Computed values

cubic ErCuSn (F-43m) by DFT (PBE) => volume 22.2 Å³ per atom
PtGaSe3 (P3m1) by r²SCAN+rVV10 => volume 22.9 Å³ per atom
tetragonal Zn(CN)2 (P42nm) by hybrid DFT (HSE06) => volume 20.9 Å³ per atom
trigonal CsLaHg2Cd2 (P-3m1) by DFT (r2SCAN) => volume 34.0 Å³ per atom
hexagonal Co2AsI (P-6m2) by MACE-MPA-0 (machine-learned potential) => volume 18.3 Å³ per atom
monoclinic Bi2Sn2Se5 (C2/m) by r²SCAN+rVV10 => volume 29.3 Å³ per atom
BiCr3Se6 (C2/m) by r²SCAN+rVV10 => volume 23.6 Å³ per atom
triclinic LiMg3Mn2Te6 (P1) by DFT (r2SCAN) => volume 32.4 Å³ per atom
Sr2CdGe3N6 (I-42d), no spin by r²SCAN+rVV10 => volume 13.8 Å³ per atom
trigonal Ga2NP (P3m1) by DFT (PBE) => volume 16.1 Å³ per atom
tetragonal ZrBeB (I41md) by DFT (r2SCAN) => volume 11.7 Å³ per atom
rhombohedral Al4C3, external pressure of 20 GPa by PET-OMAD-S (machine-learned potential) => volume 10.4 Å³ per atom [measured: Al4C3 (R-3m) at ambient pressure: volume = 11.42 Å³/atom (diffraction)]
bcc Sn (Im-3m) by DFT (r2SCAN) => volume 26.8 Å³ per atom [measured: Sn (I41/amd): volume = 27.06 Å³/atom (298 K, diffraction)]
lonsdaleite Si by DFT (PBEsol) => volume 20.1 Å³ per atom [measured: Si (Fd-3m): volume = 20.02 Å³/atom (diffraction)]
WC-type NbN (P-6m2), external pressure of 1.5 GPa by DFT (PBEsol) => volume 10.6 Å³ per atom [measured: NbN (P-6m2) at ambient pressure: volume = 10.44 Å³/atom (diffraction)]
rhombohedral CuNb2BS2 (R3m), ISPIN = 1 by DFT (PBE) => volume 15.1 Å³ per atom